Computed values

Crystal  Space group  System  Theory  Remark  Result  observed
Hf2Rh2AsP  P-4m2  -  SevenNet-0 (machine-learned potential)  -  minimum optical phonon frequency ω_min at the Γ point (imaginary modes negative) 37.90 cm⁻¹  -
a-AlO (atomic ratio Al:O = 40:60)  -  substitutional C on the O site, site-to-site average  HSE  this method missed its lab check; a learned potential made the glass; only 3 of 6 sites gave a value  vertical defect level above E_v, charge state 0 to -1 4.12 eV; E_CBM − ε_vert(0→-1) 1.30 eV  -
AuRb2Cs2Br3  Cmmm  -  GGA-PBEsol  -  longitudinal wave velocity of the polycrystalline aggregate 2.195 km/s; speed of sound (shear waves, polycrystal) 1.183 km/s; θ_D from elastic constants 111.9 K  -
(10-1) double perovskite TaCrCa2O6 surface  -  2 O termination above O, from the bulk band edges  HSE  -  surface EA 2.20 eV  -
PdNaH2F8  P-1  -  r²SCAN+rVV10  -  magnetic moment at the Pd site 0.36 μB  -
In3Rh3Mg2  Immm  -  r²SCAN  -  Rh 4d projected DOS at the Fermi level (states/eV per Rh atom) 0.43; In 5s projected DOS at the Fermi level (states/eV per In atom) 0.052; In 5p projected DOS at the Fermi level (states/eV per In atom) 0.24  -
Al3GaSc3  Imm2  -  r²SCAN  -  E_form -0.51 eV atom⁻¹  -
CSe2  C2221  -  r²SCAN-L  -  average volume per atom 21.1 Å³/atom  -
MoCu4Al  Cmmm  -  GGA-PBEsol  -  minimum optical phonon frequency ω_min at the Γ point (imaginary modes negative) 145.4 cm⁻¹; dimensionless electron–phonon coupling λ_el-ph 0.455; 300 K electron mean free path 6.185 nm  -
C14H14N4O4  P-1  at 0.5 gigapascals  r²SCAN+D3(BJ)  -  average volume per atom 8.8 Å³/atom  C14H14N4O4 (P-1) at ambient pressure: volume = 9.93 Å³/atom (298 K, diffraction)
YCa5Te6  C2/m  -  r²SCAN+rVV10  -  E_form -1.85 eV atom⁻¹  -
SrLa12Co6  Im-3  -  r²SCAN  -  Sr 4d projected DOS at the Fermi level (states/eV per Sr atom) 1.02; La 5d projected DOS at the Fermi level (states/eV per La atom) 0.67; La 4f projected DOS at the Fermi level (states/eV per La atom) 0.067; Co 3d projected DOS at the Fermi level (states/eV per Co atom) 0.48  -
C13H11FO4  P-1  -  r²SCAN+rVV10  -  number of electrons in occupied 2p states per C atom 2.7; barycentre of the filled part of the C 2p band referenced to the valence band edge E_v -4.59 eV; number of electrons in occupied 1s states per H atom 0.7; barycentre of the filled part of the H 1s band referenced to the valence band edge E_v -4.66 eV; number of electrons in occupied 2p states per O atom 4.5; barycentre of the filled part of the O 2p band referenced to the valence band edge E_v -3.51 eV  -
CdCu2GeSeS3  Cm  Cu vacancy  r²SCAN with HSE06 band edges  -  (0/-1) CTL above the VBM 0.07 eV; (0/-1) CTL below the CBM 1.34 eV  -
InCa2F7  P21/c  -  r²SCAN  -  m_e* 0.63 mₑ  -
NpTm3Cs3S8  R-3m  -  r²SCAN+rVV10  -  conduction-band density-of-states effective mass 7.0 mₑ; N_c at room temperature 4.7e+20 cm⁻³; splitting between the lowest CB and the next like-spin CB 0.01 eV; effective mass of a hole (m*_h) 8.5 mₑ; effective hole mass for density of states calculations 5.6 mₑ; 300 K effective density of valence-band states N_V 3.3e+20 cm⁻³  -